Computed values

DFT-r2SCAN predicts that NaEuAsS4 in Ama2 has a density of 3.73 g/cm³, an energy above competing phases of 14 meV/atom and a cohesive energy of 3.69 eV/atom. DFT-r2SCAN predicts that Lu2Zr5O13 in P1 has a density of 7.07 g/cm³ and a cohesive energy of 7.44 eV/atom. DFT-r2SCAN predicts that ZnSO4 in P-43n has an electronic permittivity by r2SCAN of 2.02. Boltzmann equation in r2SCAN, with As's mass set to 50.9 gives NaMg4(AsO4)3 in I-42d (temperature: 300, mass of: As, mass: 50.9) a share of the lattice thermal conductivity that is tunnelling between modes at 300 K by the Boltzmann equation in r2SCAN, with one element's mass changed of 12 %, a share of the heat-carrying phonons' scattering that is by four-phonon collisions at 300 K by the Boltzmann equation in r2SCAN, with one element's mass changed of 6 % and a free path beyond which half of the heat is carried at 300 K by the Boltzmann equation in r2SCAN, with one element's mass changed of 44.6 nm. DFT-r2SCAN predicts that Sr3GeNb2O10 in Cmcm has a formation energy of -2.96 eV/atom. DFT-PBE gives elpasolite Cs2KInF6 a volume of 21.1 Å³/atom. r2SCAN+U+rVV10 predicts that Tl2CuFeCl6 in Fm-3m has a density of 5.36 g/cm³ and an energy above competing phases of 29 meV/atom. DFT-r2SCAN predicts that ScW3Re2B4 in Pmmm has a density of 14.57 g/cm³, a cohesive energy of 7.20 eV/atom and a states at Fermi level of 0.47 per eV per atom. r2SCAN+rVV10 predicts that ZnMoTeO6 in P21212 has a formation energy of -1.71 eV/atom. BEEF-vdW predicts that B2 NiGa in Pm-3m (compare: structure) has a formation energy in BEEF-vdW of -0.330 eV per atom, a spread of the formation energy over BEEF-vdW's ensemble of 0.131 eV per atom, a spread of the energy above the lower structure in its try's report of 30 meV per atom and a share of the ensemble in which it lies below the lower structure in its try's report of 10 %. When NiGa (Pm-3m) is measured, the formation enthalpy is -89.81 kJ/mol (powder, 298 K, direct synthesis calorimetry). DFT-r2SCAN gives Sr3Mg3CuCd2 in P-62m a volume of 29.1 Å³/atom. DFT-r2SCAN gives Tl2Cu2TiSe4 in P42/mcm a magnetic moment of 0.00 μB/atom. PET-OMat-S+D3(BJ) (machine-learned potential) predicts that a nanosheet of delta-GaSe in P63mc (2-layer slab) has a cleavage energy of 0.30 J/m2. r2SCAN+rVV10 predicts that La2Pd7Au3 in R3m has a magnetic moment of 0.00 μB/atom. DFT-r2SCAN predicts that LiSr3Pd2H9 in P4/mmm has a formation energy of -0.58 eV/atom. DFT-r2SCAN gives δ′-NbN in P63/mmc a resistivity at 300 K of 18.1 μΩ cm. Measurements on NbN (fcc, Fm-3m) find a resistivity of 78 μΩ cm. DFT-PBEsol predicts that C49 ZrSi2 has a volume of 16.3 Å³/atom. Experiment gives it a volume of 16.79 Å³/atom (diffraction). DFT-r2SCAN gives Hf5CoIn3 in I4mm an energy above competing phases of 26 meV/atom and a states at Fermi level of 0.60 per eV per atom. DFT-r2SCAN predicts that Mg2PdSi in F-43m has a share of sunlight that a flat surface absorbs of 47 %, a plasmonic quality −ε1/ε2 at 633 nm of 0.00, a reflectance at 633 nm of 52 %, a transmittance of daylight through a film 10 nm thick of 17 %, a contrast of the reflectance between polarisations at 633 nm of 0 points and a mean ε2 of the transitions between bands from 800 to 2500 nm of 21.8. DFT (LDA) gives B2 HfRu in Pm-3m a density of states within about 0.2 eV of the Fermi level of 0.241 states/eV per atom, a mean Fermi velocity of 7.338 10⁵ m/s, a shear modulus (Hill average) of 104.6 GPa, a Young's modulus (Hill average) of 272.0 GPa, an elastic constant C11 of 415.7 GPa and an elastic constant C12 of 133.1 GPa. DFT-r2SCAN predicts that hexagonal Ag2O has a resistivity times mean free path, ρλ (in the basal plane) of 11.36 10⁻¹⁶ Ω m² and a resistivity times mean free path, ρλ (along c) of 11.44 10⁻¹⁶ Ω m². DFT-r2SCAN gives ScIr2Si2 in I4/mmm a density of 10.33 g/cm³ and a states at Fermi level of 0.37 per eV per atom. DFT-PBE gives Cr3Si-type Nb3Sb (uniaxial strain ε = -1.2% along [001]) a theoretical band gap of 0.00 eV. Measurements on unstrained Nb3Sb (A15, Pm-3n) find a band gap of 0 eV (a metal, no gap). DFT-HSE06 gives PbBiO2I in Cmcm a theoretical least direct gap of 3.23 eV. DFT-r2SCAN gives LaPt2Be2C in I4/mmm a formation energy of -0.66 eV/atom. DFT-r2SCAN predicts that Ti2TaGe2 in P4/mbm has a density of 8.76 g/cm³, an energy above competing phases of -2 meV/atom, a cohesive energy of 5.64 eV/atom and a states at Fermi level of 0.44 per eV per atom. r2SCAN+rVV10 predicts that RbAuBr3Cl in Pc has a theoretical band gap of 1.70 eV. DFT-PBE predicts that Rh4Sn in I4/m has a magnetic moment of 0.00 μB/atom. DFT-r2SCAN gives Ga2(BO3)F3 in P31c a magnetic moment of 0.00 μB/atom. DFT-HSE06 predicts that RuAsP in Pmn21 has a theoretical band gap of 0.99 eV. When RuAsP (phase not stated) is measured, the optical gap is 0.8 eV (298 K, approximate, sintered powder, diffuse reflectance). r2SCAN+rVV10 predicts that CaBrCl in Pmn21 has a volume of 29.6 Å³/atom. DFT-HSE06 gives LiBaSb in Pnma a theoretical least direct gap of 1.06 eV.